First-principles data

Calculations on GaLiK2As2 (#64) with r²SCAN yield an atomic volume of 24.7 A^3/atom. Measurements on it find a volume of 24.63 Å³/atom (diffraction).

With HSE, we obtain for Mg3ZrTa2Zn3Sn3 (P-1) an atomic volume of 18.6 A^3/atom.